Calculated properties

## NiMo2O7 [R-3]
r2SCAN+U results
mass per unit volume: 3.35 g/cm³
energy relative to competing phases: 23 meV/atom

## Bi2 Os1 [I4/mcm]
r²SCAN results
magnetic moment per atom: 0.00 μ_B/atom

## TmNiAl2 [Cmcm]
GGA-PBE results
mass per unit volume: 6.73 g/cm³
energy relative to competing phases: -33 meV/atom
DOS at EF: 0.44 per eV per atom

## GdAu4In [F-43m]
r²SCAN results
mean atomic volume: 20.4 A^3/atom

## ordered Ta0.4Nb0.6 [R-3m]
PET-OMat-S (machine-learned potential) results
G_VRH: 20.37 GPa
polycrystalline Young's modulus (Hill): 58.83 GPa
C11: 196.9 GPa
C12: 155.4 GPa
C13: 166.2 GPa
C33: 200.8 GPa

## ordered W0.5Mo0.5O2 [Cm], 2D sheet, layer number N = 1
PBE+D3(BJ) results
cleavage energy Ecl: 0.45 J m-2

## A-type Y2O3
r²SCAN results
remark: without LO-TO splitting
highest optical phonon frequency at Γ: 503 cm-1
observed: Y2O3 (Ia-3): highest zone-centre phonon 592 cm⁻¹ (powder, Raman)

## Co1 Fe2 Ga1 [P4/mmm]
r²SCAN results
mass per unit volume: 8.30 g/cm³
E_coh per atom: 4.36 eV atom⁻¹
DOS at EF: 0.433 per eV per atom

## Ba2 O6 Ta1 Y1 [Fm-3m]
r²SCAN results
ε_inf: 4.27

## Ca1 O4 Zn3 [P-43m]
PBE+D3(BJ) results
lowest zone-centre optic mode frequency (negative when imaginary): 110.2 cm-1

## GaAlN2 [P3m1]
GGA-PBE results
reciprocal of the direction-averaged inverse hole effective mass: 0.627 m_e

## Al1 Br3 Rb1 [P2_1/c]
r²SCAN results
magnetic moment per atom: 0.00 μ_B/atom

## NaCl-type BaTe, (110) biaxial strain, ε = -2%
PBE+D3(BJ) results
reciprocal of the direction-averaged inverse hole effective mass: 0.273 m_e
energy difference ΔE with respect to the unstrained lattice: 7.124 meV/atom
mean in-plane stress σ∥ (positive = tensile): -1.385 GPa

## Sr3VN3 [Cmcm]
r2SCAN+rVV10 results
magnetic moment per atom: 0.00 μ_B/atom

## nantokite (CuCl)
GGA-PBE results
formation energy per atom: -0.42 eV atom⁻¹
observed: formation enthalpy -137.2 kJ/mol (nantokite, 298 K)

## Ba4 Li1 O12 Sb3 [Im-3m]
HSE results
calculated smallest direct band-gap energy Eg,dir: 3.58 eV

## As6 Ba3 Mn4 Pd2 [I4/mmm]
r²SCAN results
site magnetic moment (max.): 3.97 μB
saturation magnetization: 0.00 T
absolute DOS spin polarization at EF: 0.0 %
magnetic energy difference ΔE = E_other − EFM (lowest-energy other order): -405 meV per magnetic atom

## Fe2 Li3 O8 Si2 [P1]
r2SCAN+U results
site magnetic moment (max.): 3.82 μB
saturation magnetization: 0.00 T
magnetic energy difference ΔE = E_other − EFM (lowest-energy other order): -5 meV per magnetic atom

## Au1 Pd1 Sb1 Sn1 [P3m1]
r²SCAN results
bulk modulus K: 100 GPa

## Cd1 K2 S4 Sn1 [P2/m]
PET-OMAD results
isochoric thermal pressure coefficient γV (ML potential, 300 K): 2.53 MPa/K

## Cu4 Ga1 Lu1 [F-43m]
r²SCAN results
formation energy per atom: -0.29 eV atom⁻¹

## Co1 K1 O4 Pb1 [P2/c]
r2SCAN+rVV10 results
magnetic moment per atom: 0.00 μ_B/atom

## Cr1 N3 Rb3 [C2/m], temperature: 300
Boltzmann equation in PET-OMat, on a structure that the potential relaxed and DFT didn't results
relative coherence contribution to the lattice thermal conductivity at 300 K (BTE, machine-learned potential): 21 %
four-phonon scattering rate normalized to the total rate for heat-carrying phonons at 300 K (BTE with MLP force constants): 15 %
MLIP-BTE mean free path Λ50 at 50% thermal conductivity accumulation at 300 K: 5.9 nm

## rock salt HfC
GGA-PBEsol results
average DOS within approximately ±0.4 eV of the Fermi level: 0.145 states/eV per atom
G_VRH: 192.2 GPa
polycrystalline Young's modulus (Hill): 460.5 GPa
C11: 547.5 GPa
C12: 108.0 GPa
C44: 175.7 GPa
observed: shear modulus 195 GPa (room-temperature experiment of Brown et al. 1966), Young's modulus 460 GPa, C11 500 GPa, C12 114 GPa (B1 NaCl, 298 K), C44 180 GPa

## In1 P1, ε_[111] = -2%, uniaxial
GFN1-xTB (tight binding) results
mean atomic volume: 26.4 A^3/atom
observed: unstrained In1 P1 (F-43m): volume 25.41 Å³/atom (diffraction)

## Rh1 Sn2 Sr1 [Cmcm]
r²SCAN results
magnetic moment per atom: 0.00 μ_B/atom

## Al1 Li1 Lu4 Se8 [F-43m], (110) biaxial strain, ε = -1.2%
GGA-PBEsol results
reciprocal of the direction-averaged inverse hole effective mass: 0.377 m_e
energy difference ΔE with respect to the unstrained lattice: 1.974 meV/atom
mean in-plane stress σ∥ (positive = tensile): -1.028 GPa

## Rb1 Rh2 Sb2 [I4/mmm]
PBEsol with the coupling to phonons results
γ: 5.21 mJ/(mol K²)

## As1 Nb2 Si1 [P6_3/mmc]
r²SCAN results
mass per unit volume: 6.85 g/cm³
DOS at EF: 0.38 per eV per atom

## C1 N2 Nb1 Zr2 [P3m1]
GGA-PBEsol results
lowest zone-centre optic mode frequency (negative when imaginary): 142.9 cm-1
phonon-induced electrical resistivity parallel to the basal plane at 300 K: 26.86 uOhm cm
c-axis ρe-ph at 300 K: 22.91 uOhm cm
electron-phonon mass enhancement parameter λ: 0.861
300 K electron mean free path: 4.081 nm

## Ca1 Ni2 Si2 [I4/mmm]
MACE-MPA-0 (machine-learned potential) results
formation energy per atom: -0.64 eV atom⁻¹

## wurtzite ZnS [P63mc], +1.5% biaxial strain in the (0001) plane
LDA results
energy difference ΔE with respect to the unstrained lattice: 4.050 meV/atom
mean in-plane stress σ∥ (positive = tensile): 2.455 GPa